DFT results

tetragonal LiHf2 (I4/mmm, No. 139) / DFT-PBE / formation energy 0.1 eV/atom
LuAlSe3 (Pnma) / hybrid DFT (HSE06) / theoretical direct band gap 2.99 eV
tetragonal RuFeCsAs2 (P4/nmm, No. 129) / DFT-PBE / formation energy -0.3 eV/atom
orthorhombic IrW2B6 (Cmcm, No. 63) / DFT (r2SCAN) / mass density 12.32 g/cm3 / decomposition energy ΔE_d (compound minus competing phases) -13 meV/atom / atomization energy per atom 7.03 eV/atom / density of states at the Fermi level 0.17 per eV per atom
tetragonal PbTh (I4_1/amd, No. 141) / DFT (r2SCAN) / mass density 11.85 g/cm3 / decomposition energy ΔE_d (compound minus competing phases) 131 meV/atom / atomization energy per atom 4.73 eV/atom / density of states at the Fermi level 0.86 per eV per atom; vs expt.: density = 12.51 g/cm³ (tetragonal, related to α-ThSi2, X-ray density, X-ray powder diffraction)
Be3CS (P3m1) / PET-MAD-S 1.6+D3(BJ) (machine-learned potential) (remark: doubtful: it relaxed to a cell whose proportions differ from the given one's by over 8%) / arithmetic mean of the Voigt and Reuss shear moduli 52.17 GPa / Young's modulus (Voigt–Reuss–Hill average) 128.5 GPa / elastic tensor component C11 256.1 GPa / elastic tensor component C12 102.0 GPa / elastic tensor component C13 -9.20 GPa / elastic tensor component C33 126.9 GPa
HfZrN2 (P63/mmc) / DFT (r2SCAN) / mass density 10.45 g/cm3 / atomization energy per atom 7.32 eV/atom / density of states at the Fermi level 0.15 per eV per atom
huebnerite WMnO4 / r2SCAN+U+rVV10 / maximum magnetic moment on an individual atom 4.16 Bohr magnetons / saturation magnetisation μ_0M_s 0.00 T / energy of the lowest non-ferromagnetic order relative to the ferromagnetic state -6 meV per magnetic atom; vs expt.: ordered moment = 4.6 μB (for Mn, at a low temperature, by neutron powder diffraction, on a polycrystal)
hcp Mg (P63/mmc), +1.5% biaxial strain in the (0001) plane, other dimensions held / DFT-PBE / lowest zone-center optical phonon frequency (negative if imaginary) 152.9 cm^-1
tetragonal NiLaPO (P4/nmm, No. 129) / DFT (r2SCAN) / phonon-limited resistivity at 300 K along the most conductive direction (r2SCAN) 39.42 μΩ cm
3R-MoS2, 2D sheet, 3-layer stack / PBE+D3(BJ) / energy of cleavage 0.6 J m⁻²
NaCl-type LuS, (110)-plane biaxial strain: -1% / PBE+D3(BJ) / strain energy 2.095 meV/atom / half-trace of the in-plane stress tensor (compression negative) -1.942 GPa
cubic W7Ta (Im-3m, No. 229) / PET-OMAD-S (machine-learned potential) / atomic volume 16 A^3/atom
LaGdMgHfO6 (P21) / DFT (r2SCAN) / atomic volume 13 A^3/atom
monoclinic ordered ZrS0.5Se1.5 (Cm, No. 8), 2D sheet, layer count 1 / r2SCAN+D3(BJ) / energy of cleavage 0.3 J m⁻²
monoclinic Ag3SeBr (P2_1/m, No. 11) / r2SCAN+rVV10 / theoretical bandgap energy 0.4 eV
PbHgF4 (R-3m), temperature: 300 / self-consistent phonons (a learned potential corrected by r2SCAN, on DFT's structure as the potential relaxed it when warm) / SCPH lowest static phonon frequency of the superlattice at 300 K with an interatomic potential corrected to the r2SCAN level 22 cm^-1 / static ω of the softest cell-doubling phonon (T = 300 K, SCPH, r²SCAN-corrected ML potential) 34 cm^-1 / static SCPH frequency of the lowest zone-center optical mode at 300 K using an r2SCAN-corrected MLIP 49 cm^-1 / SCPH static frequency of the lowest Γ-point optical mode (if polar) at 300 K with an r2SCAN-corrected MLIP 49 cm^-1 / anharmonicity metric σ_A (SCPH, T = 300 K, relaxed with an MLFF corrected to the r2SCAN level) 0.45 / volume at 300 K from SCPH with an r2SCAN-corrected machine-learned potential 16.03 A^3/atom
rhombohedral NaBe2BO3F2 (R32, No. 155) / hybrid DFT (HSE06) / theoretical direct band gap 7.94 eV
Ba8Ni (P-6m2) / DFT (r2SCAN) / maximum magnetic moment on an individual atom 0.10 Bohr magnetons / saturation magnetisation μ_0M_s 0.00 T / magnitude of the spin polarisation P at the Fermi energy 40 %
double perovskite WCaBa2O6 (Fm-3m, No. 225) / DFT (r2SCAN) / mass density 6.65 g/cm3 / decomposition energy ΔE_d (compound minus competing phases) -67 meV/atom / atomization energy per atom 6.19 eV/atom
monoclinic V2SrBa2O8 (C2/m, No. 12) / DFT (r2SCAN) / total magnetic moment per atom 0.0 μ_B/atom
orthorhombic TlOCl (Pmmn, No. 59) / rev-vdW-DF2 / theoretical monolayer E_g,dir − E_g 0.26 eV / IP of the freestanding monolayer 7.69 eV / vacuum potential step across an isolated monolayer 0.00 eV / theoretical E_g(monolayer) − E_g(bulk) 0.36 eV / 2D magnetization M_2D of a freestanding layer 0 μB per nm²
Pb2Ti2P3F3 (Pmmm) / SevenNet-0 (machine-learned potential) / arithmetic mean of the Voigt and Reuss shear moduli 39.27 GPa / Young's modulus (Voigt–Reuss–Hill average) 102.7 GPa
cubic Na3AsS3 (P2_13, No. 198) / r2SCAN+rVV10 / wavenumber of the lowest optical phonon at the Γ point 69 cm^-1 / wavenumber of the highest vibrational mode at the Brillouin zone center with TO–LO splitting 378 cm^-1 / average polar-mode frequency ⟨ω⟩ 138 cm^-1
HgMnWBr7 (C2/m) / r2SCAN+U+rVV10 / maximum magnetic moment on an individual atom 4.53 Bohr magnetons / saturation magnetisation μ_0M_s 0.19 T / energy of the lowest non-ferromagnetic order relative to the ferromagnetic state -114 meV per magnetic atom
trigonal AgRhCu2 (P3m1, No. 156) / DFT (r2SCAN) / lowest zone-center optical phonon frequency (negative if imaginary) 62.82 cm^-1
trigonal TiTaSi (P3m1, No. 156) / PET-OMAD-S (machine-learned potential) / lowest zone-center optical phonon frequency (negative if imaginary) 145.9 cm^-1
wurtzite ZnO (P63mc) / RPBE / atomic volume 13 A^3/atom; vs expt.: volume = 11.80 Å³/atom (diffraction)
zinc-blende ZnS (F-43m, No. 216), at a pressure of 10 GPa / DFT (r2SCAN) / theoretical bandgap energy 3.2 eV; vs expt.: ZnS (β, zincblende, F-43m) at ambient pressure: band gap = 3.84 eV
tetragonal TiCoAs2O6 (I-42d, No. 122) / r2SCAN+U / energy of the lowest non-ferromagnetic order relative to the ferromagnetic state -7 meV per magnetic atom
orthorhombic ordered Mg0.125Hg0.25Cd0.375Zn0.25 (Amm2, No. 38), wavelength: 450, thickness: 10 / DFT (r2SCAN) / minimum plasma frequency over polarization directions 7.15 eV / ratio of the two largest principal plasma energies (smaller/larger) 0.93 / reflectivity at 450 nm 86 % / Q_LSP (−ε′/ε″) at 450 nm 2.59 / lightness in CIE L*a*b* colour space 93 / redness (a*) 1
cubic Ni16Ti7Si6 (Fm-3m, No. 225) / r2SCAN+rVV10 / theoretical bandgap energy 0.0 eV